[r2SCAN] Mg6CdIn (space group P-6m2): ΔEf = -0.09 eV atom⁻¹
[r2SCAN] triclinic Zr2Te4O11Cl2 (space group P-1, #2): electronic part of the relative permittivity at the r²SCAN level = 4.39
[r2SCAN] monoclinic Na2MgSnS4 (space group P2/m, #10): volume = 20.2 Å³/atom
[PBEsol] ScAlN2 (space group R-3m), -0.8% biaxial strain in the (0001) plane: K0 = 246 GPa
[r2SCAN] monoclinic RbWO3F (space group Cm, #8): density ρ = 5.82 g/cm3, E_hull (compound itself excluded from the hull) = -16 meV/atom, cohesive energy Ec = 5.61 eV atom⁻¹
[PBEsol] NaMgZn3P3 (space group R3m): ΔEf = -0.39 eV atom⁻¹
[PBEsol] trigonal SrGaSiH (space group P3m1, #156): volume = 18.1 Å³/atom; vs experiment: volume 19.00 Å³/atom (diffraction)
[r2SCAN] cubic Ba2ZnTeO6 (space group Fm-3m, #225): electron DOS mass = 0.24 m0, effective electron mass mn* in the direction of lowest mass = 0.25 m0, electron effective mass in the heaviest direction = 0.25 m0, vertical energy gap from the conduction band edge to the next band up = 4.21 eV, hole DOS mass = 7.15 m0, smallest principal effective mass of holes = 2.21 m0